Calculations on cubic perovskite potassium nickel trifluoride with r²SCAN+U yield a volume of 13 Å³ per atom.
With vdW-DF, we obtain for Mo2ZnC (R-3m) a volume of 14 Å³ per atom.
With r²SCAN+rVV10, we obtain for monoclinic Ba6SeS3Br2 (C2/m) a volume of 34 Å³ per atom.
With r²SCAN+rVV10, we obtain for Hg3In2Se6 (R3) a volume of 29 Å³ per atom.
With r²SCAN, we obtain for YNiPdSi2 (I-4m2) a volume of 16 Å³ per atom.
With r²SCAN+rVV10, we obtain for tetragonal OsCs2Br5Cl (I4mm) a volume of 33 Å³ per atom.
With r²SCAN, we obtain for tetragonal AgPdFe2 (P4/nmm) a volume of 14 Å³ per atom.
Calculations on orthorhombic CuIrGd (Imma) with r²SCAN yield a volume of 17 Å³ per atom.
Calculations on BaNi2(AsO4)2 (R-3) with r²SCAN+U yield a volume of 13 Å³ per atom. Experiment gives it a volume of 12.82 Å³/atom (diffraction).
Calculations on rhombohedral ZnK2GeCl6 (R3) with PET-OMAD-S (machine-learned potential) yield a volume of 31 Å³ per atom.
Calculations on orthorhombic Co5Hf (Cmmm) with PBEsol yield a volume of 12 Å³ per atom.
With revPBE+D3, we obtain for monoclinic Nb2K3AsSe11 (Cc) a volume of 26 Å³ per atom. In the lab, it shows a volume of 27.76 Å³/atom (diffraction).